Calculated properties

HISS run on Ba3ZrTiRuO9 (Amm2) finished: net moment = 0.1 μB per atom
r2SCAN meta-GGA run on Zn3TiZr4 (P4/mmm, tetragonal) finished: net moment = 0.0 μB per atom
r2SCAN meta-GGA run on Pt12Pd3Ir (P4/mmm, tetragonal) finished: net moment = 0.0 μB per atom
HSEsol run on Ca7CrSn4Se16 (C2/m) finished: net moment = 0.1 μB per atom
r2SCAN meta-GGA run on Ni6Pd2N, (111) film, approximately 8 Å thick, indexed in the ordered unit cell, with Cu on the outermost Ni sites finished: net moment = 0.2 μB per atom
r2SCAN+rVV10 run on CuMnInTe3 (Cm) finished: net moment = 0.0 μB per atom
r2SCANh run on PtYSb (F-43m, cubic) finished: net moment = 0.0 μB per atom
r2SCAN+U run on U2RaNa2O7 (I4/mmm, tetragonal) finished: net moment = 0.0 μB per atom
r2SCAN meta-GGA run on Au2PbO4 (I4_1/a, tetragonal) finished: net moment = 0.0 μB per atom
r2SCAN0 run on 9R-BaRuO3 (R-3m) finished: net moment = 0.1 μB per atom [lab value: BaRuO3 (3C cubic perovskite, Pm-3m): saturation moment per atom = 0.16 μB]
r2SCAN meta-GGA run on MnCaSe2 (R-3m, rhombohedral) finished: net moment = 0.0 μB per atom
r2SCAN+rVV10 run on PdBe3Te4 (P-4m2, tetragonal) finished: net moment = 0.0 μB per atom
r2SCAN meta-GGA run on Zn3Mn2Ti4C3 (C2/c, monoclinic) finished: net moment = 0.4 μB per atom
r2SCAN+rVV10 run on WCu2Te4 (I-42m, tetragonal) finished: net moment = 0.0 μB per atom
DFT (PBEsol) run on Al2Rh4FeCd (P4/mmm, tetragonal) finished: net moment = 0.6 μB per atom
r2SCAN meta-GGA run on U4Sr3N9 (R3, rhombohedral) finished: net moment = 0.1 μB per atom
r2SCAN+rVV10 run on MoCuRb2Se4 (Fddd, orthorhombic) finished: net moment = 0.0 μB per atom
DFT (PBEsol) run on Mn3FeB3C (Pm), +1.6% biaxial strain in the (001) plane finished: net moment = 0.8 μB per atom
r2SCAN+U run on Na8ZnMn2O3F8 (Cm) finished: net moment = 0.0 μB per atom
r2SCAN+rVV10 run on ZnCs4Se3 (P2_1/m, monoclinic) finished: net moment = 0.0 μB per atom
r2SCAN+U run on Cu3CeRb2F12 (R-3m, rhombohedral) finished: net moment = 0.1 μB per atom
r2SCAN meta-GGA run on Na4CuPu3S8 (R-3m) finished: net moment = 0.8 μB per atom
r2SCAN meta-GGA run on ilmenite AgSbO3 (R-3) finished: net moment = 0.0 μB per atom
r2SCAN meta-GGA run on Zr4Ag2K3F23 (P2_1/c, monoclinic) finished: net moment = 0.1 μB per atom
r2SCAN+U run on PuCdLi2Cl8 (P2/m, monoclinic) finished: net moment = 0.3 μB per atom
DFT-LDA run on Mo3Co (Immm, orthorhombic), uniaxial ε_[001] = +1%, ε⊥ = 0 finished: net moment = 0.3 μB per atom
HSE06 hybrid DFT run on Ga4ZnON4 (Imm2, orthorhombic) finished: net moment = 0.0 μB per atom
r2SCAN meta-GGA run on YGeAsO6 (P-31c) finished: net moment = 0.0 μB per atom
r2SCAN+rVV10 run on Cu2Ag2Sn (P4/m) finished: net moment = 0.0 μB per atom
r2SCAN+U run on NiAg2K3F9 (P-3m1, trigonal) finished: net moment = 0.0 μB per atom
r2SCAN meta-GGA run on Nb2Ta4O15 (C2/m, monoclinic) finished: net moment = 0.0 μB per atom
r2SCAN meta-GGA run on LaCrSi (Pnma) finished: net moment = 0.0 μB per atom